r²SCAN+U and HSE06 predicts that Suzuki-type Li6CoCl8 has an electronic dielectric constant of 2.91, an ε_ion of 7.37, a RI of 1.71, a birefringence magnitude of 0.000, a sub-bandgap reflectance of 0.068 and an electronic polarizability of 24.8 Å³ per formula unit.

r²SCAN and r²SCAN+rVV10 gives monoclinic scandium telluride (Sc2Te3) [P21/m, #11] an electronic dielectric constant of 11.0, an ε_ion of 8.11, a RI of 3.32, a birefringence magnitude of 0.372, a sub-bandgap reflectance of 0.288 and an electronic polarizability of 27.5 Å³ per formula unit.

DFT (r2SCAN) predicts that trigonal calcium magnesium phosphide (CaMg2P2) [P-3m1, #164] has an electronic dielectric constant of 7.00, an ε_ion of 6.42, a RI of 2.65, a birefringence magnitude of 0.054, a sub-bandgap reflectance of 0.204 and an electronic polarizability of 17.1 Å³ per formula unit.

hybrid DFT (HSE06) predicts that monoclinic Zn2Si2SbAs3 [C2, #5] has an electronic dielectric constant of 11.1, a RI of 3.34, a birefringence magnitude of 0.087, a sub-bandgap reflectance of 0.290 and an electronic polarizability of 33.7 Å³ per formula unit.

hybrid DFT (HSE06) gives infinite-layer SrFeO2 an electronic dielectric constant of 4.76, a RI of 2.18, a birefringence magnitude of 0.250, a sub-bandgap reflectance of 0.138 and an electronic polarizability of 7.37 Å³ per formula unit.

hybrid DFT (HSE06) gives tetragonal strontium calcium bismuth nitride (SrCa2BiN) [P4/mmm, #123] an electronic dielectric constant of 9.28, a RI of 3.05, a birefringence magnitude of 0.140, a sub-bandgap reflectance of 0.256 and an electronic polarizability of 21.7 Å³ per formula unit.

hybrid DFT (HSE06) predicts that hexagonal Ca7H12Cl2 [P-6, #174] has an electronic dielectric constant of 3.86, a RI of 1.97, a birefringence magnitude of 0.022, a sub-bandgap reflectance of 0.106 and an electronic polarizability of 32.0 Å³ per formula unit.

hybrid DFT (HSE06) gives monoclinic C8H8Br2CoN2S2 [C2/c, #15] an electronic dielectric constant of 3.63, a RI of 1.90, a birefringence magnitude of 0.478, a sub-bandgap reflectance of 0.097 and an electronic polarizability of 33.0 Å³ per formula unit.

r²SCAN and r²SCAN+rVV10 predicts that orthorhombic K3SbS4 [Cmc21, #36] has an electronic dielectric constant of 3.71, an ε_ion of 3.22, a RI of 1.93, a birefringence magnitude of 0.018, a sub-bandgap reflectance of 0.100 and an electronic polarizability of 25.7 Å³ per formula unit.

hybrid DFT (HSE06) predicts that triclinic gadolinium cobalt chloride (Gd6CoCl10) [P-1, #2] has an electronic dielectric constant of 4.90, a RI of 2.21, a birefringence magnitude of 0.275, a sub-bandgap reflectance of 0.143 and an electronic polarizability of 63.1 Å³ per formula unit.

hybrid DFT (HSE06) gives tetragonal YBi(PO4)2 [I-4m2, #119] an electronic dielectric constant of 3.40, a RI of 1.84, a birefringence magnitude of 0.115, a sub-bandgap reflectance of 0.088 and an electronic polarizability of 15.9 Å³ per formula unit.

hybrid DFT (HSE06) gives monoclinic calcium titanium tin oxide (Ca2TiSn2O8) [C2/m, #12] an electronic dielectric constant of 3.62, a RI of 1.90, a birefringence magnitude of 0.197, a sub-bandgap reflectance of 0.097 and an electronic polarizability of 19.2 Å³ per formula unit.

hybrid DFT (HSE06) gives AgInSnTe4 [I-4] an electronic dielectric constant of 9.59, a RI of 3.10, a birefringence magnitude of 0.036, a sub-bandgap reflectance of 0.262 and an electronic polarizability of 42.2 Å³ per formula unit.

hybrid DFT (HSE06) predicts that monoclinic LaTaO4 [P21/c] has an electronic dielectric constant of 4.40, a RI of 2.10, a birefringence magnitude of 0.043, a sub-bandgap reflectance of 0.125 and an electronic polarizability of 10.4 Å³ per formula unit. Experimentally, it has an electronic permittivity of 4.63 (monoclinic P21/c, ceramic, 300 K, infrared reflectivity fit).

DFT (r2SCAN) predicts that orthorhombic KSbClF3 [Pbca, #61] has an electronic dielectric constant of 2.73, an ε_ion of 6.38, a RI of 1.65, a birefringence magnitude of 0.098, a sub-bandgap reflectance of 0.061 and an electronic polarizability of 10.4 Å³ per formula unit.

r²SCAN and r²SCAN+rVV10 gives tetragonal barium zirconium sulfide (Ba3Zr2S7) [I4/mmm, #139] an electronic dielectric constant of 7.06, an ε_ion of 42.6, a RI of 2.66, a birefringence magnitude of 0.120, a sub-bandgap reflectance of 0.205 and an electronic polarizability of 51.0 Å³ per formula unit.

hybrid DFT (HSE06) gives orthorhombic K2PO3F [Pnma, #62] an electronic dielectric constant of 2.13, a RI of 1.46, a birefringence magnitude of 0.023, a sub-bandgap reflectance of 0.035 and an electronic polarizability of 7.40 Å³ per formula unit.

DFT (r2SCAN) predicts that Na2Li2B2O5 [Cmcm] has an electronic dielectric constant of 2.44, an ε_ion of 3.93, a RI of 1.56, a birefringence magnitude of 0.094, a sub-bandgap reflectance of 0.048 and an electronic polarizability of 8.44 Å³ per formula unit.

DFT (r2SCAN) gives orthorhombic calcium scandium aluminum sulfide (Ca2ScAlS5) [Cmc21, #36] an electronic dielectric constant of 5.45, an ε_ion of 9.94, a RI of 2.33, a birefringence magnitude of 0.069, a sub-bandgap reflectance of 0.160 and an electronic polarizability of 27.1 Å³ per formula unit.

hybrid DFT (HSE06) predicts that Ba3CaSe4 [Cmmm] has an electronic dielectric constant of 4.80, a RI of 2.19, a birefringence magnitude of 0.005, a sub-bandgap reflectance of 0.139 and an electronic polarizability of 35.8 Å³ per formula unit.

r²SCAN and r²SCAN+rVV10 gives triclinic LiH4IO6·H2O [P-1, #2] an electronic dielectric constant of 2.75, an ε_ion of 3.47, a RI of 1.66, a birefringence magnitude of 0.086, a sub-bandgap reflectance of 0.061 and an electronic polarizability of 11.5 Å³ per formula unit.

hybrid DFT (HSE06) gives trigonal Sr3TeSe2 [P-3m1, #164] an electronic dielectric constant of 4.92, a RI of 2.22, a birefringence magnitude of 0.008, a sub-bandgap reflectance of 0.143 and an electronic polarizability of 26.4 Å³ per formula unit.

DFT (r2SCAN) gives triclinic SrZnSn(PO4)2 [P-1, #2] an electronic dielectric constant of 3.08, an ε_ion of 6.14, a RI of 1.76, a birefringence magnitude of 0.068, a sub-bandgap reflectance of 0.075 and an electronic polarizability of 18.3 Å³ per formula unit.

DFT (r2SCAN) gives wurtsalt ZnZrN2 [P3m1] an electronic dielectric constant of 7.95, a lowest zone-centre optical mode frequency of 99 cm^-1, a highest optical phonon frequency for q → 0 including the nonanalytic term of 734 cm^-1 and an average frequency ω_avg of the polar lattice vibrations of 231 cm^-1.

hybrid DFT (HSE06) predicts that trigonal HoCrTeO6 [P-31c, #163] has an electronic dielectric constant of 3.81, a RI of 1.95, a birefringence magnitude of 0.155, a sub-bandgap reflectance of 0.104 and an electronic polarizability of 12.6 Å³ per formula unit.

hybrid DFT (HSE06) predicts that rhombohedral calcium manganese oxide (CaMnO2) [R-3m, #166] has an electronic dielectric constant of 3.86, a RI of 1.96, a birefringence magnitude of 0.022, a sub-bandgap reflectance of 0.106 and an electronic polarizability of 5.72 Å³ per formula unit.

DFT (r2SCAN) predicts that orthorhombic perovskite SrZrO3 [Pnma, #62] has an electronic dielectric constant of 4.25, an ε_ion of 31.3, a RI of 2.06, a birefringence magnitude of 0.009, a sub-bandgap reflectance of 0.120 and an electronic polarizability of 8.62 Å³ per formula unit.

hybrid DFT (HSE06) gives monoclinic lithium chromium tungsten oxide (LiCrW2O8) [C2/c, #15] an electronic dielectric constant of 4.73, a RI of 2.18, a birefringence magnitude of 0.120, a sub-bandgap reflectance of 0.137 and an electronic polarizability of 17.0 Å³ per formula unit.

r²SCAN and HSE06 predicts that cubic MnCr2Se2S2 [F-43m, #216] has an electronic dielectric constant of 8.12, an ε_ion of 2.59, a RI of 2.85, a birefringence magnitude of 0.000, a sub-bandgap reflectance of 0.231 and an electronic polarizability of 23.5 Å³ per formula unit.

hybrid DFT (HSE06) predicts that hexagonal barium niobium oxide (Ba4Nb2O9) [P63/m, #176] has an electronic dielectric constant of 3.56, a lowest zone-centre optical mode frequency of 41 cm^-1 and a highest optical phonon frequency for q → 0 including the nonanalytic term of 809 cm^-1.

hybrid DFT (HSE06) gives orthorhombic Mn(SO2)2(AsF6)2 [Fdd2, #43] an electronic dielectric constant of 2.07, a RI of 1.44, a birefringence magnitude of 0.035, a sub-bandgap reflectance of 0.032 and an electronic polarizability of 19.3 Å³ per formula unit.

hybrid DFT (HSE06) predicts that TaCl4 [C2/m] has an electronic dielectric constant of 3.92, a RI of 1.98, a birefringence magnitude of 0.478, a sub-bandgap reflectance of 0.108 and an electronic polarizability of 14.3 Å³ per formula unit.